## Sc2RuIr in Fm-3m, (110) surface, 6.7 Å film
r²SCAN+SOC results
calculated band gap: 0.00 eV

## monoclinic Sn<sub>2</sub>BaS<sub>3</sub> in P2<sub>1</sub>/m, #11
r²SCAN+rVV10 results
calculated band gap: 1.53 eV

## orthorhombic gallium niobate(110) surface in Pnc2, #30, 8.5 Å film
HSE06 hybrid DFT results
calculated band gap: 4.73 eV

## tetragonal Zn<sub>3</sub>Au<sub>5</sub> in P4/mmm, #123, at 20 GPa
HSE06 hybrid DFT results
calculated band gap: 0.00 eV

## monoclinic Sc<sub>4</sub>Se<sub>3</sub>STe<sub>2</sub> in C2, #5, -1% biaxial strain in the (010) plane
HSE03+SOC results
calculated band gap: 1.10 eV

## tetragonal AlNaTe<sub>2</sub> in I4/mcm, #140
HSE06 hybrid DFT results
calculated band gap: 2.07 eV

## monoclinic VSrF<sub>5</sub> in P2<sub>1</sub>/c, #14
HSE06 hybrid DFT results
calculated band gap: 3.59 eV

## triclinic C<sub>6</sub>H<sub>14</sub>MgN<sub>8</sub>O<sub>14</sub> in P-1, #2
HSE06 hybrid DFT results
calculated band gap: 3.38 eV

## rhombohedral ScNi<sub>2</sub>AsO<sub>6</sub> in R3, #146
r²SCAN+U results
calculated band gap: 3.44 eV

## NaSnAs in P63mc
B3PW91 results
calculated band gap: 1.04 eV
measured: band gap 0.65 eV (powder, diffuse reflectance)

## triclinic MoULi<sub>2</sub>O<sub>6</sub> in P1, #1
HSE06 hybrid DFT results
calculated band gap: 1.51 eV

## triclinic aluminum arsenate in P-1, #2
HSE06 hybrid DFT results
calculated band gap: 5.59 eV

## monoclinic Ag<sub>3</sub>CuNa<sub>2</sub>Cl<sub>6</sub> in C2, #5, -3.6% biaxial strain in the (100) plane
optB88-vdW results
calculated band gap: 0.96 eV

## Bi2ThO4Se in P4/mmm
HSE06 hybrid DFT results
calculated band gap: 0.74 eV

## orthorhombic Cu<sub>4</sub>Sr<sub>3</sub>Sb<sub>4</sub> in Immm, #71
r2SCAN meta-GGA results
calculated band gap: 0.00 eV

## orthorhombic Ga<sub>3</sub>PtSr in Cmcm, #63
r2SCAN meta-GGA results
calculated band gap: 0.00 eV

## trigonal Al<sub>3</sub>GaAg<sub>2</sub> in P-3m1, #164
r2SCAN meta-GGA results
calculated band gap: 0.00 eV

## MnTiIrO6 in Pmn21
r²SCAN+U results
remark: without spin-orbit coupling
calculated band gap: 0.05 eV

## vaterite LuBO3 in C2/c
DD-r²SCANH with spin-orbit coupling results
calculated band gap: 8.83 eV

## orthorhombic Al<sub>2</sub>GaScN<sub>4</sub> in Cmmm, #65
TM results
calculated band gap: 2.21 eV

## monoclinic TlSeO<sub>3</sub> in P2<sub>1</sub>/c, #14
HSE06 hybrid DFT results
calculated band gap: 2.80 eV

## hexagonal Al<sub>4</sub>SiC<sub>4</sub> in P6<sub>3</sub>mc, #186
MVS results
calculated band gap: 1.62 eV
measured: band gap 2.5 eV (hexagonal wurtzite-type Al4SiC4, phase modulated spectroscopic ellipsometry)

## rhombohedral BTO in R-3, #148
r2SCAN meta-GGA results
calculated band gap: 3.98 eV
measured: BaTiO3 (P4mm): band gap 3.25 eV

## PbGe3 in P-4m2, +1% biaxial strain in the (110) plane, other dimensions held
HSE06 hybrid DFT results
calculated band gap: 0.00 eV